Simulation summary

Task: estimate the r2SCAN+rVV10 result for SrFe2OS2 [Pmmn].
Answer: maximum local magnetic moment 2.91 Bohr magnetons, volume magnetization μ$_{0M}$ 0.00 T and min(E$_{non}$-FM) − E$_{FM}$ -81 meV per magnetic atom
In experiments on it, the ordered moment is 3.31 μB (for Fe, 10 K, neutron powder diffraction).

Task: estimate the DFT (r2SCAN) result for Ni3SnTe2 [P63/mmc].
Answer: maximum local magnetic moment 0.58 Bohr magnetons, volume magnetization μ$_{0M}$ 0.00 T, abs((N_↑ − N_↓)/(N_↑ + N_↓)) at E$_{F}$ 0.0 % and min(E$_{non}$-FM) − E$_{FM}$ -21 meV per magnetic atom

Task: estimate the DFT-PBE result for Mn$_{2}$IrPt [No. 139].
Answer: maximum local magnetic moment 3.24 Bohr magnetons, volume magnetization μ$_{0M}$ 0.00 T, abs((N_↑ − N_↓)/(N_↑ + N_↓)) at E$_{F}$ 0.0 % and min(E$_{non}$-FM) − E$_{FM}$ -388 meV per magnetic atom

Q: What does DFT (r2SCAN) give for Yb2ZrS4 [C2/m]?
A: The maximum local magnetic moment is 0.20 Bohr magnetons, the volume magnetization μ$_{0M}$ is 0.00 T and the min(E$_{non}$-FM) − E$_{FM}$ is -5.2 meV per magnetic atom.

Q: What does r2SCAN+U+rVV10 give for LuTiO3 [Pnma]?
A: The maximum local magnetic moment is 0.68 Bohr magnetons, the volume magnetization μ$_{0M}$ is 0.21 T and the min(E$_{non}$-FM) − E$_{FM}$ is 4 meV per magnetic atom.

Task: estimate the DFT (r2SCAN) result for Ba2Mn2NiSb4 [P4mm].
Answer: maximum local magnetic moment 4.20 Bohr magnetons, volume magnetization μ$_{0M}$ 0.00 T, abs((N_↑ − N_↓)/(N_↑ + N_↓)) at E$_{F}$ 0.0 % and min(E$_{non}$-FM) − E$_{FM}$ -243.1 meV per magnetic atom

Q: What does DFT-PBE give for AgSnF6 [P-1]?
A: The maximum local magnetic moment is 0.56 Bohr magnetons, the volume magnetization μ$_{0M}$ is 0.00 T and the min(E$_{non}$-FM) − E$_{FM}$ is -4 meV per magnetic atom.

Q: What does hybrid DFT (HSE06) give for Cs5Co2O7 [Cmce]?
A: The maximum local magnetic moment is 2.95 Bohr magnetons, the volume magnetization μ$_{0M}$ is 0.03 T and the min(E$_{non}$-FM) − E$_{FM}$ is -143 meV per magnetic atom.

Task: estimate the r2SCAN+U result for MnSnO$_{4}$ [No. 113].
Answer: maximum local magnetic moment 2.61 Bohr magnetons, volume magnetization μ$_{0M}$ 0.00 T and min(E$_{non}$-FM) − E$_{FM}$ -16 meV per magnetic atom

Q: What does r2SCAN+U give for KCoMnF$_{6}$ [No. 119]?
A: The maximum local magnetic moment is 3.36 Bohr magnetons, the volume magnetization μ$_{0M}$ is 0.00 T and the min(E$_{non}$-FM) − E$_{FM}$ is -17.5 meV per magnetic atom.

Task: estimate the r2SCAN+U result for iron difluoride (FeF$_{2}$) [No. 162].
Answer: maximum local magnetic moment 3.49 Bohr magnetons, volume magnetization μ$_{0M}$ 0.43 T and min(E$_{non}$-FM) − E$_{FM}$ -20 meV per magnetic atom
In the lab, FeF2 (P42/mnm) shows an ordered moment of 4 μB (for Fe, 23 K). In the lab, FeF2 (amorphous) shows a saturation moment per atom of 1.3 μB (film, approximate; saturated at high field, below 21 K, magnetization).

Q: What does r2SCAN+rVV10 give for K$_{4}$Ru$_{2}$TaNbO$_{12}$ [No. 123]?
A: The maximum local magnetic moment is 1.38 Bohr magnetons, the volume magnetization μ$_{0M}$ is 0.00 T, the abs((N_↑ − N_↓)/(N_↑ + N_↓)) at E$_{F}$ is 11 % and the min(E$_{non}$-FM) − E$_{FM}$ is -162 meV per magnetic atom.

Task: estimate the DFT (r2SCAN) result for copper trifluoride (CuF$_{3}$) [No. 221].
Answer: maximum local magnetic moment 1.07 Bohr magnetons, volume magnetization μ$_{0M}$ 0.00 T and min(E$_{non}$-FM) − E$_{FM}$ -326.3 meV per magnetic atom

Task: estimate the DFT (r2SCAN) result for Mg$_{2}$Ni$_{3}$Bi [No. 194].
Answer: maximum local magnetic moment 0.20 Bohr magnetons, volume magnetization μ$_{0M}$ 0.00 T, abs((N_↑ − N_↓)/(N_↑ + N_↓)) at E$_{F}$ 0.0 % and min(E$_{non}$-FM) − E$_{FM}$ -1 meV per magnetic atom

Q: What does r2SCAN+rVV10 give for rock salt cerium(III) nitride?
A: The maximum local magnetic moment is 0.56 Bohr magnetons, the volume magnetization μ$_{0M}$ is 0.24 T, the abs((N_↑ − N_↓)/(N_↑ + N_↓)) at E$_{F}$ is 64 % and the min(E$_{non}$-FM) − E$_{FM}$ is 5.5 meV per magnetic atom.

Task: estimate the r2SCAN+U result for Cd$_{2}$Ga$_{3}$CrO$_{8}$ [No. 166].
Answer: maximum local magnetic moment 2.49 Bohr magnetons, volume magnetization μ$_{0M}$ 0.00 T and min(E$_{non}$-FM) − E$_{FM}$ -2 meV per magnetic atom

Q: What does DFT (r2SCAN) give for Zr$_{2}$TiCu$_{3}$ [No. 166] (remark: the magnetic order is undecided)?
A: The maximum local magnetic moment is 0.22 Bohr magnetons, the volume magnetization μ$_{0M}$ is 0.08 T, the abs((N_↑ − N_↓)/(N_↑ + N_↓)) at E$_{F}$ is 20 % and the min(E$_{non}$-FM) − E$_{FM}$ is 0.0 meV per magnetic atom.

Q: What does r2SCAN+U+rVV10 give for WMoCl$_{6}$ [No. 22]?
A: The maximum local magnetic moment is 2.13 Bohr magnetons, the volume magnetization μ$_{0M}$ is 0.00 T and the min(E$_{non}$-FM) − E$_{FM}$ is -30 meV per magnetic atom.

Task: estimate the DFT (r2SCAN) result for uranium(II) oxide (UO) [No. 166].
Answer: maximum local magnetic moment 1.69 Bohr magnetons, volume magnetization μ$_{0M}$ 0.86 T, abs((N_↑ − N_↓)/(N_↑ + N_↓)) at E$_{F}$ 50 % and min(E$_{non}$-FM) − E$_{FM}$ 18 meV per magnetic atom

Q: What does r2SCAN+U give for Hg$_{2}$FeWO$_{6}$ [No. 12]?
A: The maximum local magnetic moment is 3.77 Bohr magnetons, the volume magnetization μ$_{0M}$ is 0.00 T and the min(E$_{non}$-FM) − E$_{FM}$ is -15 meV per magnetic atom.

Task: estimate the r2SCAN+U result for Co$_{2}$O(PO$_{4}$) [No. 1].
Answer: maximum local magnetic moment 2.74 Bohr magnetons and volume magnetization μ$_{0M}$ 0.00 T

Task: estimate the DFT (r2SCAN) result for VRh [No. 65] (remark: the magnetic order is undecided).
Answer: maximum local magnetic moment 0.52 Bohr magnetons, volume magnetization μ$_{0M}$ 0.00 T, abs((N_↑ − N_↓)/(N_↑ + N_↓)) at E$_{F}$ 0.0 % and min(E$_{non}$-FM) − E$_{FM}$ -4 meV per magnetic atom

Q: What does r2SCAN+rVV10 give for MoBr3 [P63/mcm]?
A: The maximum local magnetic moment is 1.96 Bohr magnetons, the volume magnetization μ$_{0M}$ is 0.00 T and the min(E$_{non}$-FM) − E$_{FM}$ is -156 meV per magnetic atom.

Q: What does r2SCAN+U+rVV10 give for V2MoCl7 [C2/m]?
A: The maximum local magnetic moment is 2.42 Bohr magnetons and the volume magnetization μ$_{0M}$ is 0.00 T.

Q: What does r2SCAN+U give for BaCo$_{2}$O$_{4}$ [No. 82]?
A: The maximum local magnetic moment is 2.75 Bohr magnetons and the volume magnetization μ$_{0M}$ is 0.00 T.

Q: What does DFT (r2SCAN) give for C1b MnPtSb?
A: The maximum local magnetic moment is 4.12 Bohr magnetons, the volume magnetization μ$_{0M}$ is 0.81 T, the abs((N_↑ − N_↓)/(N_↑ + N_↓)) at E$_{F}$ is 43 % and the min(E$_{non}$-FM) − E$_{FM}$ is 125 meV per magnetic atom.
In the lab, it shows an ordered moment of 4.02 μB (for Mn, XMCD sum rules) and a saturation magnetisation of 0.691 T (bulk value, approximate).

Task: estimate the DFT (r2SCAN) result for Sr$_{2}$FeN$_{2}$ [No. 139].
Answer: maximum local magnetic moment 2.95 Bohr magnetons and volume magnetization μ$_{0M}$ 0.50 T

Q: What does r2SCAN+U+rVV10 give for tricobalt tetraoxide (Co$_{3}$O$_{4}$) [No. 65]?
A: The maximum local magnetic moment is 2.38 Bohr magnetons, the volume magnetization μ$_{0M}$ is 0.00 T, the abs((N_↑ − N_↓)/(N_↑ + N_↓)) at E$_{F}$ is 0.0 % and the min(E$_{non}$-FM) − E$_{FM}$ is -5 meV per magnetic atom.
As measured, Co3O4 (Fd-3m) has an ordered moment of 3.25 μB (for Co, 4.2 K, Co2+ site).

Task: estimate the r2SCAN+rVV10 result for CrO3 [Cm].
Answer: maximum local magnetic moment 2.12 Bohr magnetons, volume magnetization μ$_{0M}$ 0.00 T and min(E$_{non}$-FM) − E$_{FM}$ -26 meV per magnetic atom

Task: estimate the r2SCAN+U result for Sr$_{2}$NiCrO$_{5}$ [No. 46].
Answer: maximum local magnetic moment 1.69 Bohr magnetons, volume magnetization μ$_{0M}$ 0.00 T and min(E$_{non}$-FM) − E$_{FM}$ -40 meV per magnetic atom

Task: estimate the DFT-PBE result for Mn$_{2}$Hf$_{3}$Ta$_{2}$O$_{13}$ [No. 8].
Answer: maximum local magnetic moment 4.03 Bohr magnetons, volume magnetization μ$_{0M}$ 0.00 T and min(E$_{non}$-FM) − E$_{FM}$ -29 meV per magnetic atom

Task: estimate the DFT (r2SCAN) result for iron cobaltite (Co$_{2}$FeO$_{4}$) [No. 166].
Answer: maximum local magnetic moment 3.51 Bohr magnetons, volume magnetization μ$_{0M}$ 0.00 T, abs((N_↑ − N_↓)/(N_↑ + N_↓)) at E$_{F}$ 100 % and min(E$_{non}$-FM) − E$_{FM}$ -70 meV per magnetic atom
Measurements on Co2FeO4 (spinel, Fd-3m) find a saturation moment per atom of 0.14 μB (0 K).